1. trigonal CaGa2SrZn2 (P-3m1): r2SCAN real permittivity ε′ at 633 nm -7.3, optical dielectric constant (imaginary part, 633 nm) 22
2. amorphous Y2O3, point defect Al_Y: HSE06 (remark: this method failed its lab check; a learned potential made the glass; the carrier often lies away from the defect) standard deviation of the (+1/0) trap level above E_V among sites 0.32 eV, standard deviation of the (0/-1) trap level above E_V among sites 0.23 eV
3. monoclinic Na2Np2S6U (C2/m): r²SCAN+rVV10 b-axis hole effective mass 0.91 m_0, hole effective mass along the a axis 0.94 m_0, hole effective mass m_h* normal to the (001) plane 19 m_0
4. tetragonal Mg4S5Sc (I4/mmm): r2SCAN (remark: metallic, and in good metals electrons carry most of the heat) Pugh's ratio B/G 1.52, longitudinal elastic wave velocity (v_l) 7.45 km s⁻¹, shear sound velocity 4.41 km s⁻¹, v_m 4.88 km s⁻¹, Debye temperature 558 K, glass limit of κ_lat 1.3 W/mK
5. hexagonal Br3RbV(10-10) (P6_3cm), terminated by a half layer of Br, with RbVBr beneath: r²SCAN+U+rVV10 surface energy γ 0.2 J/m²
6. hexagonal Ga3Pt2RuSc3 (P-62m): r2SCAN imaginary part of the dielectric constant due to interband transitions at 3 eV 19, imaginary part of the dielectric constant due to interband transitions at 5 eV 9.1
7. monoclinic BaCoN2Sr (C2/m): r2SCAN phonon mean free path at 50% cumulative lattice thermal conductivity at 300 K (BTE, r2SCAN) 26.6 nm, Γ_4ph/Γ_total of heat-carrying phonons at 300 K (r2SCAN, BTE) 6.0 %
8. rhombohedral Al4Ge2LaNi (R-3m), +1% biaxial strain in the (0001) plane: r2SCAN a-axis lattice constant 4.163 Å, cell length c 31.60 Å, density 4.733 g/cm³, mean nearest-neighbor separation 2.548 Å, distance from germanium to the closest atom in its first coordination shell 2.591 Å, longest Ge–X distance (X = first-shell neighbor) 3.077 Å
9. Gd3CdAlS7 (P63), (10-10) surface, ending in half a plane of Cd over S, from the bulk band edges: HSE06 surface ionization potential 5.8 eV
10. zinc-blende beryllium oxide: r2SCAN atomic volume 7 Å^3/atom; vs observed: BeO (P63mc): volume = 6.90 Å³/atom (diffraction)
11. orthorhombic Co6Sn3TiZr2 (Immm): PBEsol+SOC total magnetic moment per atom 0.5 μB/atom
12. rhombohedral F6RaSn (R-3), temperature: 300: HSE06 lattice part of the thermal conductivity parallel to c at 300 K (Boltzmann transport theory, HSE06 hybrid DFT) 1.19 W/mK